| Compound | Space group | Case | Functional | Remark | Result | measured |
|---|---|---|---|---|---|---|
| BaSr2Al9 | R-3m | - | DFT (r2SCAN) | - | formation energy -0.23 eV/atom | - |
| Mn$_3$Ni$_{12}$In | P4/mmm | - | DFT (r2SCAN) | - | D(E$_F$) 0.46 per eV per atom | - |
| La3Al5S12 | Ia-3d | - | DFT (r2SCAN) | - | electron band mass 0.66 mₑ | - |
| Ba$_2$TiRuO$_6$ | Fm$\bar{3}$m | - | DFT (r2SCAN) | - | magnetic moment 0.20 μB per atom | - |
| Na$_6$BaI$_8$ | Fm$\bar{3}$m | - | r2SCAN+rVV10 | - | average partial charge on sodium by Bader partitioning 0.87 e; average partial charge on barium by Bader partitioning 1.46 e; average partial charge on iodine by Bader partitioning -0.84 e | - |
| LiLaGe | P$\bar{6}$2m | - | hybrid DFT (HSE06) | - | theoretical band gap 0.00 eV | - |
| La$_3$Au$_3$Sb$_2$AsH$_3$ | R3 | - | WC | - | hole conductivity effective mass (directional harmonic mean) 0.205 mₑ | - |
| wurtzite beryllium oxide | - | lithium atom occupying a beryllium lattice site complexed with a hydrogen interstitial | hybrid DFT (HSE06) | - | pairing energy for E$_F$ at the VBM (positive means attraction) 0.31 eV; pairing energy for E$_F$ at midgap (positive means attraction) 1.16 eV; pairing energy for E$_F$ at the CBM (positive means attraction) -0.44 eV; pairing energy for neutral pair from neutral constituents (positive means attraction) 6.52 eV | - |
| Mg$_7$Mn$_4$AlH$_{24}$ | P$\bar{4}$2m | j: 0.2, double counting: fixed, bands: r2scan, kelvin: 600 | r2SCAN+DMFT at 600 K with J = 0.2 eV and a fixed double counting, paramagnetic | - | DMFT-calculated electronic gap of the paramagnet 0.0 eV; largest dynamically screened local magnetic moment along a single axis in the paramagnetic phase (DMFT) 0.57 μB; largest DMFT instantaneous on-site magnetic moment (z component) 1.51 μB | - |
| ordered Hg$_{0.25}$Cd$_{0.75}$O | Pmn2$_1$ | - | DFT (r2SCAN) | - | interband part of Im ε(ω) at a photon energy of 0.5 eV 4.6; interband part of Im ε(ω) at a photon energy of 0.75 eV 4.0; interband part of Im ε(ω) at a photon energy of 1 eV 3.5; interband part of Im ε(ω) at a photon energy of 1.25 eV 3.1; interband part of Im ε(ω) at a photon energy of 1.5 eV 2.8; interband part of Im ε(ω) at a photon energy of 2 eV 2.4 | - |
| Tutton salt Cs$_2$Cr(SO$_4$)$_2$·6H$_2$O | - | - | r2SCAN+U shifted to the HSE06 gap | - | direct absorption onset at α = 1 μm⁻¹ 6.17 eV; theoretical optical absorption onset relative to E$_g$ 2.20 eV; direct absorption onset at α = 10 μm⁻¹ 9.15 eV; coefficient of direct absorption for 589 nm light 0.00 per μm; η$_{max}$ of an ideal 0.5 μm thick solar cell (direct transitions only) 0.0 % | - |
| SrRuSn$_3$ | I4mm | - | DFT (r2SCAN) | - | electric field gradient V$_{zz}$ at Sr 1.16 ×10²¹ V/m²; Sr-site field-gradient asymmetry parameter 0.00; magnitude of e²qQ/h at the Sr site 8.59 MHz; highest ν$_{NQR}$(Sr) 1.43 MHz; electric field gradient V$_{zz}$ at Ru 3.04 ×10²¹ V/m²; Ru-site field-gradient asymmetry parameter 0.00 | - |
| cubic barium zirconate | Pm$\bar{3}$m | n-type carriers | r2SCAN + spin-orbit coupling | - | (PF/τ)_max (300 K, abs(S) ≥ 100 μV/K) 13 ×10¹⁰ W/(m K² s); (PF/τ)_max (600 K, abs(S) ≥ 100 μV/K) 42 ×10¹⁰ W/(m K² s) | - |
| CsAgMnTe$_3$ | P2$_1$/m | - | r2SCAN+rVV10 | - | number of electrons in occupied 5p states per Cs atom 6.0; E$_F$-referenced center of mass of the occupied Cs 5p partial DOS -9.12 eV; number of electrons in occupied 4d states per Ag atom 9.9; E$_F$-referenced center of mass of the occupied Ag 4d partial DOS -4.36 eV; number of electrons in occupied 3d states per Mn atom 5.5; E$_F$-referenced center of mass of the occupied Mn 3d partial DOS -3.52 eV | - |
| LiAlGe | F-43m | - | DFT (r2SCAN) | - | average partial charge on lithium by Bader partitioning 0.86 e; average partial charge on aluminum by Bader partitioning 1.69 e; average partial charge on germanium by Bader partitioning -2.55 e | - |
| Ba$_5$Er$_8$Zn$_4$O$_{21}$ | I4/m | - | DFT (r2SCAN) | - | electric field gradient V$_{zz}$ at Zn 3.93 ×10²¹ V/m²; Zn-site field-gradient asymmetry parameter 0.30; magnitude of e²qQ/h at the Zn site 11.6 MHz; highest ν$_{NQR}$(Zn) 3.42 MHz | - |
| Ba$_4$Hf$_3$TiO$_{12}$ | Amm2 | - | DFT (r2SCAN) | - | high-frequency dielectric constant ε$_∞$ 4.48; vibrational part of the static dielectric constant 30.2; real part of the refractive index 2.12; refractive index anisotropy (Δn) 0.039; normal-incidence reflectivity from ε$_∞$ 0.128; electronic part of the polarisability (α$_{el}$) 36.5 Å³ per formula unit | - |
| Fr$_2$Pb$_2$Ge$_2$O$_7$ | P$\bar{3}$m1 | - | DFT (r2SCAN) | - | energy separation between the two highest valence bands 0.00 eV | - |
| Pr$_2$Cu$_2$O$_5$ | Pbam | - | r2SCAN+U | 4f levels left out | theoretical band gap 1.69 eV | - |
| InGaS3 | P61 | - | DFT (r2SCAN) | - | theoretical band gap 2.61 eV | band gap = 2.73 eV (imaging spectroscopic ellipsometry) |
| Cr2CuAgSbS6 | C2 | - | PBEsol+SOC | doubtful: it includes the strain energy of another functional's geometry | mixing energy relative to Cr$_2$Ag$_2$SbS$_6$ and Cr$_2$Cu$_2$SbS$_6$ in the C2/m structure 6.997 meV/atom | - |
| Ba3GeO4 | Pmn21 | - | hybrid DFT (HSE06) | - | volume 20.5 Å³ per atom | - |
| Bi4GeS7 | Cm | - | r2SCAN and r2SCAN+rVV10 | has imaginary modes | high-frequency dielectric constant ε$_∞$ 14.1; real part of the refractive index 3.76; refractive index anisotropy (Δn) 0.711; normal-incidence reflectivity from ε$_∞$ 0.336; electronic part of the polarisability (α$_{el}$) 57.5 Å³ per formula unit; highest polar longitudinal optical phonon frequency 294 cm-1 | - |
| SrInBi$_2$ | P4/mmm | - | DFT (r2SCAN) | - | magnetic moment 0.00 μB per atom | - |
| LaY$_{12}$In$_3$ | P4/mmm | - | DFT (r2SCAN) | - | number of electrons outside the atoms per formula unit 0.24 | - |
| ruthenium disulfide | Pnnm | temperature: 600, bands: hse06, doping: 21 | Boltzmann transport at a constant relaxation time (r2SCAN's bands fitted to HSE06's, with spin-orbit coupling) | - | S (n-type, 10²¹ cm⁻³, 600 K, constant τ) -45 uV/K; electron conductivity effective mass at n = 10²¹ cm⁻³ and 600 K 0.77 mₑ; electron complexity factor at 600 K and n = 10²¹ cm⁻³ 1.0; maximum n-type power factor at 600 K (τ = 10 fs) 10.5 μW/(cm K²); n-type PF_max (best axis, 600 K, τ = 10 fs) 14.1 μW/(cm K²); n-type power factor anisotropy at 600 K (best-axis peak over worst-axis value at the same doping) 3.6 | - |
| alpha-cadmium sulfate | - | - | DFT (PBEsol) | without LO-TO splitting | highest Γ-point phonon frequency 1090 cm-1 | - |
| Sr$_4$LaO(BO$_3$)$_3$ | Cm | n-type carriers | r2SCAN + spin-orbit coupling | - | peak thermoelectric power factor per relaxation time at 300 K 3.1 ×10¹⁰ W/(m K² s); peak thermoelectric power factor per relaxation time at 600 K 8.0 ×10¹⁰ W/(m K² s); peak thermoelectric power factor per relaxation time at 900 K 13 ×10¹⁰ W/(m K² s) | - |
| Al$_5$Te$_6$ | C2/m | - | MACE-MPA-0 (machine-learned potential) | - | softest optical mode frequency at q = 0 (negative if unstable) 47.53 cm-1 | - |
| Os2Si3 | Pbcn | - | hybrid DFT (HSE06) | - | theoretical smallest valence-to-conduction band separation at the same k-point 1.47 eV | band gap = 2.3 eV (Ru2Si3 type, orthorhombic, 300 K, direct) |
| ordered Cs$_{0.5}$Li$_{0.5}$H | R3m | - | RPA@r2SCAN | - | formation energy -0.11 eV/atom | - |
| 4M-yttrium fluoroselenide | - | temperature: 300 K | DFT (r2SCAN) | - | third-order anharmonic force in classically sampled thermal configurations as a percent of the harmonic force 17; percentage of the inverse lifetime of heat-carrying phonons due to four-phonon collisions 12; coherences' conductivity κ$_C$ as a percentage of total lattice thermal conductivity 15 | - |